orthorhombic RaNiO2 (space group No. 63)
functional: hybrid DFT (HSE06)
calculated band-gap energy: 2.7 eV

tetragonal Nb4WMo5 (space group No. 123)
functional: DFT (r2SCAN)
ρλ product along the least favorable axis: 9.04 ×10⁻¹⁶ Ω m²

ThSi2-type YSi2 (space group I41/amd)
functional: DFT (r2SCAN)
cell volume per atom: 19 A^3/atom
measured: YSi2 (P6/mmm): volume = 17.53 Å³/atom (diffraction)

tetragonal Mg2Cd3Se5 (space group No. 119)
functional: r²SCAN+rVV10 shifted to the HSE06 gap
calculated blueshift of the absorption onset from the bandgap: 0.04 eV
lowest photon energy with direct absorption coefficient α_dir ≥ 10 μm⁻¹: 3.50 eV
direct absorption coefficient at 589 nm: 0.00 per μm
theoretical maximum power conversion efficiency of a 0.5 μm thick solar cell from direct absorption: 16.2 %